DFT results

formula	symmetry	system	method	remark	V/N [Å3/atom]	lab value
D03 AlCu3	-	-	AM05	-	12.0	-
Na2GeTeO6	R3, rhombohedral	-	r2SCAN	-	12.0	Na2GeTeO6 (P-31c): volume 11.96 Å³/atom (diffraction)
Mo2NbZr	Fm-3m, cubic	-	r2SCAN	-	17.5	-
frankdicksonite (barium fluoride)	-	-3% biaxial strain in the (111) plane	PBEsol	-	18.9	unstrained BaF2 (Fm-3m): volume 19.86 Å³/atom (diffraction)
Ba2SbCl	P2_1/c, monoclinic	-	r2SCAN+rVV10	-	39.1	-
AlTl2F4	I4/mmm, tetragonal	-	r2SCAN	-	16.8	-
InTi3N	Pm-3m, cubic	-	PBE	-	14.8	-
zinc-blende FeN	F-43m	-	LDA	-	8.9	volume 9.99 Å³/atom (diffraction)
KCu3Te2	C2/m	-	r2SCAN	-	23.4	volume 23.66 Å³/atom (diffraction)
SiSn	P-6m2, hexagonal	+2.25% biaxial strain in the (0001) plane	PBEsol	-	27.8	-
Co2Sr3O5Cl2	Immm, orthorhombic	-	r2SCAN+U+rVV10	-	15.0	Co2Sr3O5Cl2 (I4/mmm): volume 15.06 Å³/atom (diffraction)
Na2B2S5	Cmcm, orthorhombic	-	PBE	-	26.4	Na2B2S5 (Pnma): volume 21.45 Å³/atom (diffraction)
NaPCO	R3m, rhombohedral	-	SevenNet-l3i5 (machine-learned potential)	-	22.2	-
fcc lead	-	at 4 GPa	PBEsol	-	28.0	Pb (Fm-3m) at ambient pressure: volume 30.33 Å³/atom (diffraction)
NiNa2IO6	P1, triclinic	-	r2SCAN+U	-	12.0	-
Mg3LuSc2	P-3m1	-	rev-vdW-DF2	doubtful: the cell isn't fully relaxed	23.9	-